When a sheet of HfSn2S6 (P-31m) (2 layers) is calculated with HSE06+D3, the surface electron affinity is 5.56 eV.
We ran HSE06 hybrid DFT on the (10-11) surface of Cu6Zn3As4S12 (R3) (ending in Zn (out of ZnS) over S (out of AsS) and Cu, from the bulk band edges) and found that its surface electron affinity is 3.85 eV.
We ran HSE06 hybrid DFT on the (111) facet of Cs4Zn3F10 (Cmce) (top layer CsF2, then CsF, from the bulk band edges) and found that its surface electron affinity is 0.31 eV.
When the (101) facet of ordered CuGa0.5Al0.5S2 (I-4) (top layer Cu, then S, Cu, S and Al, from the bulk band edges) is calculated with r2SCAN meta-GGA, the surface electron affinity is 3.65 eV.
When the (100) facet of bismuth triselenide (P21/m) (7.2 Å slab) is calculated with DFT (PBEsol), the surface electron affinity is 4.56 eV.
We ran HSE06 hybrid DFT on the (110) facet of MgV3O7 (Pnma) (top layer O, then V and 2 O, from the bulk band edges) and found that its surface electron affinity is 3.39 eV.
When the (110) facet of tausonite (strontium titanium oxide) (top layer half a plane of O, then SrTiO, from the bulk band edges) is calculated with HSE06 hybrid DFT, the surface electron affinity is 3.76 eV. Measurements on SrTiO3 (perovskite, Pm-3m) find a surface electron affinity of 4.1 eV (single crystal).
We ran HSE06 hybrid DFT on the (001) facet of Ba5Ti2N6 (P-1) (top layer Ba, then Ba and BaN, from the bulk band edges) (remark: The ionisation energy lies outside the usual range, so it may be wrong) and found that its surface electron affinity is -0.89 eV.
We ran HSE06 hybrid DFT on the (11-20) facet of CuPt-ordered GaAs0.5P0.5 (top layer Ga2AsP, then Ga2AsP, from the bulk band edges) and found that its surface electron affinity is 3.54 eV.
When the (10-11) facet of palmierite-type Ba3Nb2O8 (top layer half a plane of Ba, then Ba and O, from the bulk band edges) is calculated with r2SCAN meta-GGA, the surface electron affinity is -0.22 eV.
When the (10-11) surface of Ba3(BO3)2 (R-3c) (ending in O over BaBO, from the bulk band edges) is calculated with HSE06 hybrid DFT, the surface electron affinity is -1.19 eV.
When the (11-20) facet of Hg2ZnS3 (P3m1) (top layer Hg2ZnS3, then Hg2ZnS3, from the bulk band edges) is calculated with HSE06 hybrid DFT, the surface electron affinity is 5.11 eV.
When the (010) facet of anhydrous sodium sulfate-V (top layer 2 O, then Na, from the bulk band edges) is calculated with HSE06 hybrid DFT, the surface electron affinity is 1.26 eV.
When the (10-1) facet of alpha-hafnium oxyphosphate (top layer HfO3, then O, from the bulk band edges) is calculated with r2SCAN meta-GGA, the surface electron affinity is 1.89 eV.
We ran r2SCAN meta-GGA on the (001) facet of high-temperature Ru2Ge3 (top layer Ru, then 2 Ge, from the bulk band edges) and found that its surface electron affinity is 3.48 eV.
We ran vdW-DF3-opt1 on the (100) facet of MgSbSe2I (C2/m) (19.8 Å slab) and found that its surface electron affinity is 4.68 eV.
We ran r2SCAN meta-GGA on the (210) facet of CsLiCdP2O7 (Pmc21) (top layer half a plane of O, then half a plane of Cs2Li4O4, half a plane of O and O, from the bulk band edges) and found that its surface electron affinity is 2.44 eV.
We ran HSE06 hybrid DFT on the (001) facet of vanadia (Pnma) (top layer half a plane of O, then O, O, V, 2 O, V, V, 2 O, V, O, O, 2 O and O, from the bulk band edges) and found that its surface electron affinity is 6.24 eV. In experiments on V2O5 (Pmmn), the surface electron affinity is 6.46 eV.
When the (010) facet of ordered Mg0.5Zn0.5Se (Pmn21) (top layer ZnSe, then MgSe, from the bulk band edges) is calculated with r2SCAN+rVV10, the surface electron affinity is 3.98 eV.
When the (12-1) facet of palladium(II) disulfate (P21/c) (top layer half a plane of O, then 2 O, half a plane of O and SO2, from the bulk band edges) is calculated with HSE06 hybrid DFT, the surface electron affinity is 5.38 eV.
We ran HSE06 hybrid DFT on the (001) facet of ordered Sb2Se1.5S1.5 (Pmc21) (top layer S, then Sb, from the bulk band edges) and found that its surface electron affinity is 4.31 eV.
We ran r2SCAN+U on the (001) surface of α-Sr2CrO4 (I4/mmm) (ending in O over Sr, from the bulk band edges) and found that its surface electron affinity is 2.61 eV.
When the (210) facet of magnesium tetraborate (Cmcm) (top layer O (out of B3O6), then BO, B2O3 (out of B3O6), Mg, BO3 (out of B3O6), BO, B3O5 (out of B3O6) and Mg, from the bulk band edges) is calculated with r2SCAN meta-GGA, the surface electron affinity is 0.89 eV.
We ran r2SCAN+U on the (10-10) facet of Mg2VO3 (P-3m1) (top layer MgO, then VO, from the bulk band edges) and found that its surface electron affinity is 1.61 eV.
We ran HSE06 hybrid DFT on the (001) surface of Cs4B9S9 (P-1) (ending in Cs over S and Cs, from the bulk band edges) and found that its surface electron affinity is 0.94 eV.
When the (001) surface of NaCdAs (Pnma) (8.0 Å film) is calculated with DFT (PBEsol), the surface electron affinity is 3.04 eV.
We ran HSE06 hybrid DFT on the (100) facet of Rb5H3Cl2 (C2/m) (18.7 Å slab) and found that its surface electron affinity is 0.59 eV.
We ran r2SCAN+rVV10 on the (010) facet of CdC10N2H8I2 (Cmmm) (top layer H2I, then 2 H, from the bulk band edges) and found that its surface electron affinity is 3.54 eV.
When the (01-12) surface of Ca3CoIrO6 (R-3c) (ending in O over Ca, from the bulk band edges) is calculated with r2SCAN meta-GGA, the surface electron affinity is 4.25 eV.
When the (110) facet of Ag2HgGeSe2Te2 (Fmm2) (9.2 Å slab) is calculated with GAM, the surface electron affinity is 4.12 eV.
When the (101) surface of ZnSnSb2 (I-42d) (ending in half a plane of Sb over Zn, from the bulk band edges) is calculated with r2SCAN+rVV10, the surface electron affinity is 4.11 eV.
We ran r2SCAN+rVV10 on the (110) facet of BeGeSb2 (I-42d) (top layer Sb, then BeGe, from the bulk band edges) and found that its surface electron affinity is 4.55 eV.